[r²SCAN] GdVO₄ [P4/nbm], at 300 K: κ_L along a = 6.1 W m⁻¹ K⁻¹, lattice thermal conductivity along [010] = 6.1 W m⁻¹ K⁻¹, κ_L,c = 7.6 W m⁻¹ K⁻¹ [expt.: GdVO4 (I41/amd): thermal conductivity = 8.5 W/(m K) (in the basal plane, 295 K, quasi-one-dimensional flash method), thermal conductivity = 12.3 W/(m K) (along c, 300 K, steady-state longitudinal heat flow)]
[r2SCAN+rVV10] BaTaNbS₆ [P3], at 300 K: lattice thermal conductivity = 0.76 W m⁻¹ K⁻¹, lattice contribution to thermal conductivity in the isotopically pure limit = 0.76 W m⁻¹ K⁻¹, polycrystalline lattice thermal conductivity (100 nm grain size) = 0.66 W m⁻¹ K⁻¹, phonon thermal diffusivity D_ph = 0.49 mm²/s, volumetric heat capacity at constant volume = 1.54 MJ/(m³ K), heat-capacity-weighted anharmonic linewidth (% of frequency) = 5.3
[r2SCAN+rVV10] SiTeS [P2₁/c], at 600 K: lattice thermal conductivity = 0.92 W m⁻¹ K⁻¹, lattice contribution to thermal conductivity in the isotopically pure limit = 0.92 W m⁻¹ K⁻¹, polycrystalline lattice thermal conductivity (100 nm grain size) = 0.79 W m⁻¹ K⁻¹, phonon thermal diffusivity D_ph = 0.67 mm²/s, volumetric heat capacity at constant volume = 1.37 MJ/(m³ K), heat-capacity-weighted anharmonic linewidth (% of frequency) = 3.5